DFT results

The (110) surface of PtTi4Zn (P4/mmm) (8.8 Å thick film) was studied in DFT-PBEsol, where its work function φ equals 4.3 eV.

Within DFT-r2SCAN, Cu3La6O16Sr2Ti (Cmmm) is found to have a total magnetic moment per atom of 0.0 Bohr magnetons per atom.

Within DFT-PBEsol, CoNiTe2O2 (P4mm) is found to have a frequency of the lowest Γ-point optical mode (negative values denote imaginary frequencies) of 43.30 cm⁻¹.

Experiment gives unstrained Ba3V2O8 (rhombohedral, R-3m) an optical gap of 4.0 eV (fundamental absorption boundary, optical absorption). Within rMGGAC, palmierite-type barium orthovanadate (under uniaxial strain of +1% in the [1-100] direction) (remark: doubtful: the differences between the cells may be largely numerical noise or rounding) is found to have a calculated lowest direct bandgap of 4.673 eV.

BaRhSn5 (P4/mmm) was studied in DFT-r2SCAN, where its calculated energy band gap equals 0.0 eV.

Within DFT-r2SCAN, Ti2V3Si4 (P21/c) is found to have a bulk modulus of 180 GPa.

Within DFT-r2SCAN, BaMg6Ga2 (P4/mmm) is found to have a width of the hyperbolic region of 0.00 eV and an average interband ε₂ between 800 and 2500 nm of 40.

Within DFT-r2SCAN, FeMnTi2 (Fm-3m) is found to have a colour parameter L* of 74, an a* of -1, a CIELAB yellow-blue coordinate b* of 4 and a CIELAB chroma C* of 4.

CoPtO2 (R-3m) was studied in r2SCAN+U, where its coefficient of thermal expansion (CTE) in the a direction at 300 K equals 6.6 ppm/°C, its b-axis CTE at 300 K equals 6.6 ppm/°C and its axial thermal expansivity α_c at 300 K equals 3.1 ppm/°C.

Within DFT-r2SCAN, Au2P4Sr (Fddd) (600 K) is found to have a lattice thermal conductivity κ_L of 1.3 W/(m·K), a k_L (no isotope scattering) of 1.3 W/(m·K), a lattice thermal conductivity κ_L for 100 nm grains of 1.2 W/(m·K), a thermal diffusivity of the lattice of 0.70 mm²/s, a constant-volume heat capacity of 1.80 MJ/(m³ K) and an anharmonic linewidth/frequency (heat-capacity-weighted, %) of 3.8.

AuBr3Rb (C2/m) was studied in r2SCAN with spin–orbit coupling (remark: The undoped crystal's own electrons and holes change the coefficient by 10 μV/K or more up to 10¹⁹ per cm³ at 600 K and up to 10²⁰ at 900 K, and the second set's often at heavier doping and lower temperature too. Those values, of which some even have their sign reversed, hang on the gap, and on giving electrons and holes the same relaxation time. r2SCAN usually makes a gap too narrow. HSE06 gives these bands a gap of 0.76 eV), where its intrinsic Seebeck coefficient at 300 K with DOS scattering equals -232 uV/K, its intrinsic Seebeck coefficient at 600 K with DOS scattering equals -250 uV/K and its intrinsic Seebeck coefficient at 900 K with DOS scattering equals -205 uV/K.

Au(100) deposited on cubic GaN(100) was studied in r2SCAN+rVV10 (remark: this method failed a lab check: work of separation), where its work of separation equals 2.49 J/m2.

In experiments on InBi (P4/nmm), the volume is 29.88 Å³/atom (diffraction). Within DFT-r2SCAN, indium bismuthide (InBi) (P63/mmc) is found to have an atomic volume of 30 Å3/atom.

Within DFT-PBEsol, Cd3S2Te (Cm) (under biaxial strain of +4.5% in the (001) plane) is found to have a calculated lowest direct bandgap of 0.484 eV.

Within DFT-r2SCAN, Bi4Pd15Sb (P4/mmm) is found to have an unscreened free-electron (Drude) plasma energy of 4.10 eV, a smallest principal Drude plasma energy ħω_p of 3.74 eV, a lowest plasmon excitation energy of 20.35 eV, a plasmonic figure of merit −ε′/ε″ at 633 nm of 0.20, a solar absorptance of an opaque sample of 39 % and a visible light transmittance of a 10 nm film of 15 %.

Within DFT-r2SCAN, Al5NiPdZr (I4mm) is found to have an elastic stiffness constant C11 of 240 GPa, an elastic stiffness constant C12 of 59.0 GPa, an elastic stiffness constant C13 of 85.3 GPa, an elastic stiffness constant C33 of 233 GPa, an elastic stiffness constant C44 of 97.0 GPa and an elastic stiffness constant C66 of 83.5 GPa.

Within DFT-r2SCAN, a Mg2La/AlN(0001) Schottky contact is found to have an areal energy density of the interface of 1.36 J/m2.

An O(Br) center in praseodymium oxybromide (PrOBr) (P4/nmm) was studied in r2SCAN+rVV10 with HSE06 band edges (remark: 4f levels left out), where its E(1+/0) - E_VBM equals 1.43 eV, its E_CBM - E(1+/0) equals 4.10 eV, its E(0/1-) - E_VBM equals 2.08 eV and its E_CBM - E(0/1-) equals 3.45 eV.

A Ge(Si) center in a sheet of ScSe3Si (1/8 substitution) was studied in DFT (LDA), where its ionization potential (IP) equals 6.3 eV.

Within DFT-r2SCAN, Ge3NiPr (Cmmm) is found to have an average volume of praseodymium atoms by Bader partitioning of 20.1 Å3, an average volume of nickel atoms by Bader partitioning of 14.2 Å3 and an average volume of germanium atoms by Bader partitioning of 20.1 Å3.

HgTe2Zn (I-42d) (at p = 4.5 GPa) was studied in MACE-MPA-0 (machine-learned potential) (remark: without LO-TO splitting), where its highest Γ-point phonon frequency equals 198 cm⁻¹.

Within r2SCAN+rVV10, rocksalt scandium monoselenide (Fm-3m) is found to have a total magnetic moment per atom of 0.0 Bohr magnetons per atom.

Mo2V3 (Fmmm) was studied in r2SCAN+SOC, where its atomic volume equals 14 Å3/atom.

Within DFT-PBEsol, Ni7Si (Fm-3m) is found to have a total magnetic moment per atom of 0.3 Bohr magnetons per atom.

Within r2SCAN+rVV10 with HSE06 band edges, an I(Te) center in NaPrTe2 (Fd-3m) (under the most favorable growth conditions for the defect) is found to have a defect formation energy E^f for a mid-gap Fermi level of -0.23 eV.

Within DFT-r2SCAN, Cl2NNa5 (R-3m) (remark: doubtful: the gap is so narrow that the bands may be crossed or inverted) is found to have a calculated lowest direct bandgap of 0.131 eV.

Within PBEsol, with HSE06's band energies, aluminum monotelluride (AlTe) (R-3m) (carriers: electrons) is found to have an in-plane (basal) mobility of electrons in a uniaxial crystal of 82 cm2/V·s, an electron mobility weighted by the density-of-states effective mass to the power 3/2 of 160 cm2/V·s, a τ_m (electrons) of 25 fs, a magnitude of the thermoelectric power α for electron doping of 10¹⁸ cm⁻³ within that model of 480 uV/K and a HSE06 electron DOS effective mass of 1.34 m_e.

Ca2InPt4Si3 (P-4m2) was studied in DFT-r2SCAN, where its PDOS(E_F) of calcium 3d orbitals per eV per atom of Ca equals 0.37, its PDOS(E_F) of platinum 5d orbitals per eV per atom of Pt equals 0.33, its PDOS(E_F) of indium 5s orbitals per eV per atom of In equals 0.046, its PDOS(E_F) of indium 5p orbitals per eV per atom of In equals 0.41 and its PDOS(E_F) of silicon 3p orbitals per eV per atom of Si equals 0.45.

Within DFT-r2SCAN, the (110) surface of Ni7Pt (Fm-3m) (terminated by a half layer of Ni over Ni3Pt) is found to have a mean of the two principal surface stresses (tension positive) of 2.3 N/m.

Within vdW-DF2, HgMgTe4Zn2 (Amm2) is found to have a calculated lowest direct bandgap of 0.575 eV.

HfNbS4 (C2/m) was studied in r2SCAN+D3(BJ), where its atomic volume equals 21 Å3/atom.

Within r2SCAN+U, Ba3Mo2O18P4 (P-1) is found to have an elastic stiffness constant C11 of 96.7 GPa, an elastic stiffness constant C12 of 23.5 GPa, an elastic stiffness constant C13 of 28.7 GPa, an elastic stiffness constant C22 of 89.7 GPa, an elastic stiffness constant C23 of 42.9 GPa and an elastic stiffness constant C33 of 79.6 GPa.